Simulation summary

Compound, Space group, System, Theory, Remark, Result, experimental value
cobalt hydroxychloride (Co2(OH)3Cl), C2/m, -, r²SCAN+U, -, net spin moment 0.33 μ_B/atom, -
N4 Pb2 Ti1 Zr1, P4mm, on the lattice of Ba2ZrTiN4, r²SCAN, -, mean nearest-neighbour (NN) spacing 2.157 Å; average distance from the Pb site to its first coordination shell 3.169 Å, -
tetragonal TiGa3(001)/kesterite-type Cu2ZnGeTe4(001) stack, -, -, r²SCAN+rVV10, -, shortest film–substrate distance 2.54 Å; interfacial dipole -0.85 eV, -
dithorium oxide phosphate (Th2O(PO4)2), Cmce, "F_O, site 4a at 0 0 0", r²SCAN with HSE06 band edges, further charges may be stable, "zero-phonon energy for hole capture at a centre of charge 0 5.68 eV; reorganization energy for hole capture by the q = 0 defect 1.65 eV; ⟨ħω⟩ (h⁺ capture, initial q = 0) 48 meV; classical activation barrier to radiationless hole capture at a centre of charge 0 2.46 eV; Eem (radiative h⁺ capture, initial charge 0) 4.03 eV; free-to-bound emission linewidth at 300 K (hole capture in charge state 0) 0.77 eV", -
Hg4 Zr5, P63/mcm, -, r²SCAN, -, crystal density 10.66 g/cm3; E_hull (compound itself excluded from the hull) 28 meV atom⁻¹; crystal binding energy relative to isolated atoms 3.58 eV/atom; density of states at the Fermi level 0.38 per eV per atom, -
Sc2SnO5, Amm2, -, r²SCAN, -, optical dielectric constant calculated with r2SCAN 3.87, -
Br6 Cs1 Sb1, C2/m, -, r²SCAN+rVV10, elastically unstable, stiffness coefficient c44 -2.1 GPa; stiffness coefficient c55 8.3 GPa; stiffness coefficient c66 2.5 GPa; stiffness coefficient c15 6.4 GPa; stiffness coefficient c25 -0.6 GPa; stiffness coefficient c35 -0.5 GPa, -
Ca1 Ge2 Ir1, Cmcm, 193Ir Mössbauer spectroscopy, r²SCAN, -, Ir Mössbauer isomer shift with respect to iridium metal 0.71 mm/s, -
Föppl-structure lithium peroxide, -, -1% uniaxial strain along [11-20], HSE, -, calculated band-gap energy 4.21 eV, "unstrained LiO (P63/mmc): optical gap = 3.0 eV (powder, 295 K, UV/Vis diffuse reflectance)"
Al1 O6 Sc3, Cmc21, at 600 K, r²SCAN, -, frequency below which phonons contribute 50% of κL 93 1/cm; frequency below which phonons contribute 90% of κL 352 1/cm, -
At1 Br1 Ga1, P1, -, r²SCAN+rVV10 shifted to the HSE06 gap, -, calculated offset of the absorption onset above the band gap 0.13 eV; direct optical absorption onset E_onset at 10 μm⁻¹ 2.96 eV; α_direct at λ = 589 nm 0.00 per μm; photovoltaic efficiency limit of a 0.5 μm film from direct optical transitions 11.8 %, -
CdHgS2, I-42d, -, r²SCAN, -, lowest optical phonon frequency at Γ (imaginary shown as negative) 28.58 1/cm, -
BaBiO3, Pm-3m, -, r²SCAN, -, principal EFG component Vzz at the Ba site 0.00 ×10²¹ V/m²; principal EFG component Vzz at the Bi site 0.00 ×10²¹ V/m²; principal EFG component Vzz at the O site 10.9 ×10²¹ V/m²; asymmetry parameter of the electric field gradient at O 0.00; O NQCC (absolute value) 6.77 MHz; highest ν_NQR(O) 2.03 MHz, -
strontium yttrium niobate (Sr2YNbO6), P21/c, -, r²SCAN, -, electron Fröhlich coupling constant 2.79; electron polaron binding energy 208 meV; effective longitudinal optical phonon frequency 72 meV, -
Al1 Mg14 Si1, Amm2, -, r²SCAN, -, average QTAIM charge of Al -2.92 e; average QTAIM charge of Si -3.24 e, -
Co1 Te4 V1, P2/m, -, r²SCAN+rVV10, -, enthalpy of formation -0.26 eV/atom, -